Calculated properties

Compound	Space group	System	measured	Method	Result
In₈PAs₆Sb	R3m	-	-	PET-OMat-S (machine-learned potential)	modulus of rigidity (Hill average) 24.42 GPa; VRH Young's modulus 62.47 GPa; elastic tensor component C11 83.98 GPa; elastic tensor component C12 30.48 GPa; elastic tensor component C13 26.09 GPa; elastic tensor component C33 91.52 GPa
Sn₄ZnPbS₂Te₄	Cm	-	-	PET-OMat-S (machine-learned potential)	modulus of rigidity (Hill average) 9.60 GPa; VRH Young's modulus 24.51 GPa; isotropic Poisson ratio (VRH) 0.277; v_L (polycrystal) 2.338 km s⁻¹; v_t (polycrystal) 1.299 km s⁻¹; Debye temperature from elastic wave velocities 135.4 K
TlCdRhI6	P312	-	-	PET-MAD-S 1.6 (machine-learned potential)	modulus of rigidity (Hill average) 5.95 GPa; VRH Young's modulus 15.66 GPa; elastic tensor component C11 31.40 GPa; elastic tensor component C12 16.67 GPa; elastic tensor component C13 9.69 GPa; elastic tensor component C33 12.43 GPa
wurtzite HgTe	P63mc	-	HgTe (F-43m): shear modulus = 14.7 GPa, Young's modulus = 39.4 GPa (290 K, Hill average from single-crystal stiffnesses)	Stillinger-Weber (force field)	modulus of rigidity (Hill average) 14.44 GPa; VRH Young's modulus 38.89 GPa; elastic tensor component C11 62.67 GPa; elastic tensor component C12 33.64 GPa; elastic tensor component C13 30.61 GPa; elastic tensor component C33 65.70 GPa
In₆AlGaAs₂Sb₆	Cm	-	-	PET-MAD-S 1.6 (machine-learned potential)	modulus of rigidity (Hill average) 22.39 GPa; VRH Young's modulus 57.89 GPa; Γ-point frequency of the computational cell's topmost phonon branch 306.0 cm⁻¹; mixing energy relative to In₃GaAsSb₃ and In₃AlAsSb₃ in the R3m structure 0.866 meV per atom; isotropic Poisson ratio (VRH) 0.293; Vickers hardness H_V from an empirical formula 3.381 GPa
NO₂	P2₁/c	-	-	rev-vdW-DF2	modulus of rigidity (Hill average) 5.78 GPa; VRH Young's modulus 14.67 GPa; isotropic Poisson ratio (VRH) 0.270
PbHg₃Te₄	P4̄3m	-	-	GGA-PBEsol	modulus of rigidity (Hill average) 4.08 GPa; VRH Young's modulus 11.81 GPa; elastic tensor component C11 43.48 GPa; elastic tensor component C12 33.44 GPa; elastic tensor component C44 3.56 GPa; isotropic Poisson ratio (VRH) 0.447
NiSnBi₂	P3m1	-	-	MACE-MPA-0 (machine-learned potential)	modulus of rigidity (Hill average) 5.80 GPa; VRH Young's modulus 16.59 GPa; elastic tensor component C11 48.71 GPa; elastic tensor component C12 38.61 GPa; elastic tensor component C13 30.40 GPa; elastic tensor component C33 69.58 GPa
Mg₃PI₃	Pm	-	-	PET-MAD-S 1.6+D3(BJ) (machine-learned potential)	modulus of rigidity (Hill average) 10.18 GPa; VRH Young's modulus 26.50 GPa; isotropic Poisson ratio (VRH) 0.302; v_L (polycrystal) 3.227 km s⁻¹; v_t (polycrystal) 1.719 km s⁻¹; Debye temperature from elastic wave velocities 177.6 K
TiTa₂Se₄	C2/m	-	-	PET-OMat-S (machine-learned potential)	modulus of rigidity (Hill average) 54.49 GPa; VRH Young's modulus 135.9 GPa; isotropic Poisson ratio (VRH) 0.247; v_L (polycrystal) 4.317 km s⁻¹; v_t (polycrystal) 2.502 km s⁻¹; Debye temperature from elastic wave velocities 305.7 K
NaLiHfF6	P312	-	-	PET-MAD-S 1.6 (machine-learned potential)	modulus of rigidity (Hill average) 29.96 GPa; VRH Young's modulus 76.15 GPa; elastic tensor component C11 83.75 GPa; elastic tensor component C12 33.06 GPa; elastic tensor component C13 42.39 GPa; elastic tensor component C33 100.5 GPa
La₂Pd₂Ga₄SiGe	Pmn2₁	(2+2) SL	-	SevenNet-0 (machine-learned potential)	modulus of rigidity (Hill average) 20.02 GPa; VRH Young's modulus 55.80 GPa; isotropic Poisson ratio (VRH) 0.394; v_L (polycrystal) 3.971 km s⁻¹; v_t (polycrystal) 1.663 km s⁻¹; Debye temperature from elastic wave velocities 206.4 K
Lu2CS	R-3m	-	-	PET-MAD-S 1.6 (machine-learned potential)	modulus of rigidity (Hill average) 94.94 GPa; VRH Young's modulus 222.9 GPa; elastic tensor component C11 242.4 GPa; elastic tensor component C12 49.21 GPa; elastic tensor component C13 55.69 GPa; elastic tensor component C33 220.4 GPa
K₅H₃F₂	C2/m	-	-	GGA-PBEsol	modulus of rigidity (Hill average) 13.65 GPa; VRH Young's modulus 33.50 GPa; isotropic Poisson ratio (VRH) 0.227; v_L (polycrystal) 4.478 km s⁻¹; v_t (polycrystal) 2.660 km s⁻¹
InGa₂P₂Sb	Imm2	-	-	GGA-PBEsol	modulus of rigidity (Hill average) 33.83 GPa; VRH Young's modulus 86.46 GPa; isotropic Poisson ratio (VRH) 0.278; Vickers hardness H_V from an empirical formula 5.109 GPa; v_L (polycrystal) 4.705 km s⁻¹; v_t (polycrystal) 2.610 km s⁻¹
Ti₃Mo₂Ge₃C₈	P3m1	-	-	PET-OMAD-S (machine-learned potential)	modulus of rigidity (Hill average) 63.84 GPa; VRH Young's modulus 170.9 GPa; elastic tensor component C11 275.9 GPa; elastic tensor component C12 119.3 GPa; elastic tensor component C13 119.1 GPa; elastic tensor component C33 326.6 GPa
Hg4MgS4Te	Imm2	-	-	GGA-PBEsol	modulus of rigidity (Hill average) 13.57 GPa; VRH Young's modulus 37.59 GPa; isotropic Poisson ratio (VRH) 0.386; v_L (polycrystal) 3.269 km s⁻¹; v_t (polycrystal) 1.411 km s⁻¹; Debye temperature from elastic wave velocities 159.4 K
NiAgCu5	I4mm	-	-	SevenNet-0 (machine-learned potential)	modulus of rigidity (Hill average) 37.32 GPa; VRH Young's modulus 102.6 GPa; elastic tensor component C11 187.8 GPa; elastic tensor component C12 100.0 GPa; elastic tensor component C13 124.2 GPa; elastic tensor component C33 153.5 GPa
Ca₂Pd₂Sn₃Pb	Cm	-	-	PET-OMat-S (machine-learned potential)	modulus of rigidity (Hill average) 17.53 GPa; VRH Young's modulus 47.31 GPa; isotropic Poisson ratio (VRH) 0.350; v_L (polycrystal) 3.226 km s⁻¹; v_t (polycrystal) 1.551 km s⁻¹; Debye temperature from elastic wave velocities 179.0 K
ZnTiF₆	Fm3̄m	-	-	PET-MAD-S 1.6 (machine-learned potential)	modulus of rigidity (Hill average) 35.71 GPa; VRH Young's modulus 94.50 GPa; elastic tensor component C11 197.5 GPa; elastic tensor component C12 34.98 GPa; elastic tensor component C44 19.06 GPa; isotropic Poisson ratio (VRH) 0.323
Hg₄STe₃	Cm	-	-	GGA-PBEsol	modulus of rigidity (Hill average) 13.09 GPa; VRH Young's modulus 35.71 GPa; Γ-point frequency of the computational cell's topmost phonon branch 225.7 cm⁻¹; isotropic Poisson ratio (VRH) 0.364; v_L (polycrystal) 2.793 km s⁻¹; v_t (polycrystal) 1.290 km s⁻¹
FeB₂	P6/mmm	-	-	PET-OMat-S (machine-learned potential)	modulus of rigidity (Hill average) 101.6 GPa; VRH Young's modulus 260.5 GPa; elastic tensor component C11 563.7 GPa; elastic tensor component C12 261.2 GPa; elastic tensor component C13 93.83 GPa; elastic tensor component C33 168.3 GPa
Ga6P3NSb2	Cm	-	-	SevenNet-0 (machine-learned potential)	modulus of rigidity (Hill average) 19.98 GPa; VRH Young's modulus 53.43 GPa; Γ-point frequency of the computational cell's topmost phonon branch 335.2 cm⁻¹; isotropic Poisson ratio (VRH) 0.337; Vickers hardness H_V from an empirical formula 3.017 GPa; v_L (polycrystal) 4.066 km s⁻¹
Li₂Pb₂S₃	C2/m	-	-	PET-MAD-S 1.6 (machine-learned potential)	modulus of rigidity (Hill average) 18.62 GPa; VRH Young's modulus 45.64 GPa; Γ-point frequency of the computational cell's topmost phonon branch 392.9 cm⁻¹; isotropic Poisson ratio (VRH) 0.225; v_L (polycrystal) 3.135 km s⁻¹; v_t (polycrystal) 1.867 km s⁻¹